First-principles data

1. cubic Pt(110) grown on tetragonal MgGeP₂(110): r2SCAN+rVV10 closest atomic contact across the interface 2.24 angstrom, dipole potential step across the interface 0.85 eV
2. 1L-HfSSe/1L-PdS₂: r2SCAN+rVV10 with HSE06 band edges electron barrier from PdS₂ into HfSSe -0.771 eV
3. Zr2IrCu in Fm-3m: r²SCAN CIE L* 71, a* value 7, b* value 15, chroma C* 17
4. Ca₂LaYGa₂O₈ in Pmc2₁: a hybrid's calculation of manganese's light (HSE06 ΔSCF on r2SCAN+U's structure, scaled to measurement) Mn²⁺ emission energy 2.09 eV
5. TiTa₂V₂B₆ in Cmmm: r²SCAN density of states at the Fermi energy 0.24 per eV per atom
6. iron sesquisulfide in R3̄: GGA-PBEsol lattice parameter a 5.674 angstrom, c-axis length 14.75 angstrom, ρ_calc 5.036 g/cm3, nearest-neighbor distance averaged over all atoms 2.186 angstrom; vs experiment: Fe2S3 (phase not stated): density = 4.3 g/cm³ (given as specific gravity)
7. ScNbRu₂ in Fm3̄m: r²SCAN shear elastic modulus 99.5 GPa, Young's modulus 257 GPa, ν 0.29, ρ_calc 8.87 g/cm3, hydrostatic bulk modulus 208 GPa, universal anisotropic index 0.35
8. Mg3Co3Si8 in F-43m: r²SCAN number of electrons outside the atoms per formula unit 0.17
9. BiScIn2O6 in R3, at 300 K: r²SCAN lattice component of thermal conductivity (κl) 4.3 W/mK, isotopically pure lattice thermal conductivity 4.3 W/mK, lattice thermal conductivity κL for 100 nm grains 2.6 W/mK, lattice thermal diffusivity αL 1.7 mm²/s, volumetric heat capacity at constant volume 2.56 MJ/(m³ K), heat-capacity-weighted relative anharmonic linewidth (% of phonon frequency) 3.1
10. La₄In₃Si in Pmm2: r²SCAN (remark: metallic, and in good metals electrons carry most of the heat) B/G 1.85, longitudinal sound velocity 3.85 km/s, vt 2.15 km/s, Debye-averaged speed of sound 2.40 km/s, θD 226 K, minimum lattice thermal conductivity κ_min 0.46 W/mK
11. Sr2NiCu3 in Fmmm: r²SCAN Drude plasma energy ħΩ_p 3.96 eV, root mean square (RMS) electron velocity on the Fermi surface 5.29 ×10⁵ m/s, interconnect figure of merit ρλ 17.7 ×10⁻¹⁶ Ω m², ωp,min 3.67 eV, maximum plasma frequency 4.21 eV, ρλ product along the best axis 15.0 ×10⁻¹⁶ Ω m²
12. NaNiPS₄ in I4/mcm: r²SCAN electron mass m* in the basal (ab) plane 1.4 m₀, me* along c 0.55 m₀
13. ScAgSSe in Cm: optPBE-vdW computed energy gap 0.83 eV
14. Y₂Bi₄O₈Te in P4/mmm: r²SCAN bulk modulus B 62 GPa
15. Mg₂PtGa in F4̄3m: r²SCAN average volume per atom 16.0 Å³/atom
16. (0001)-oriented magnesium nitride surface in R3̄c, outermost layer N, subsurface 3 Mg, from the bulk band edges: HSE surface electron affinity 3.42 eV
17. LiHSO4 in P21/c, holes: HSE06+SOC (remark: The holes are so heavy that they may hop rather than move in bands, which the calculation assumes) Seebeck coefficient at 300 K and a carrier concentration of 1e+18 cm⁻³ 805 μV/K, Seebeck coefficient at 300 K and a carrier concentration of 1e+19 cm⁻³ 607 μV/K, Seebeck coefficient at 300 K and a carrier concentration of 1e+20 cm⁻³ 408 μV/K, Seebeck coefficient at 300 K and a carrier concentration of 1e+21 cm⁻³ 211 μV/K
18. MnIr₄Ge in P3̄m1: r²SCAN computed energy gap 0.00 eV
19. SrSn₂I₆ in C2/m: r2SCAN+rVV10 distance between the nearest tin and iodine atoms 3.17 angstrom, distance between the nearest strontium and iodine atoms 3.25 angstrom
20. ScRh2 in Fd-3m: r²SCAN Vzz(Sc) 0.00 ×10²¹ V/m², Vzz(Rh) -4.69 ×10²¹ V/m², asymmetry parameter η of the Rh EFG tensor 0.00
21. (0001)-oriented CuIrTe₂ surface in P3̄m1: GGA-PBEsol specific surface energy 0.54 J/m^2
22. La3AgGa2 in P4/mmm: r²SCAN stiffness matrix element C11 76.8 GPa, stiffness matrix element C12 35.2 GPa, stiffness matrix element C13 48.1 GPa, stiffness matrix element C33 74.3 GPa, stiffness matrix element C44 26.5 GPa, stiffness matrix element C66 38.7 GPa
23. MgGa₂Se₂S₂ in R3̄m, H at an interstitial site (Hᵢ): r2SCAN+rVV10 with HSE06 band edges E(+/-) - E_VBM 1.90 eV, E_CBM - E(+/-) 0.48 eV
24. TiNbC in P3m1, 1 + 1 superlattice: MACE-MPA-0 (machine-learned potential) Debye temperature from elastic constants 460.5 K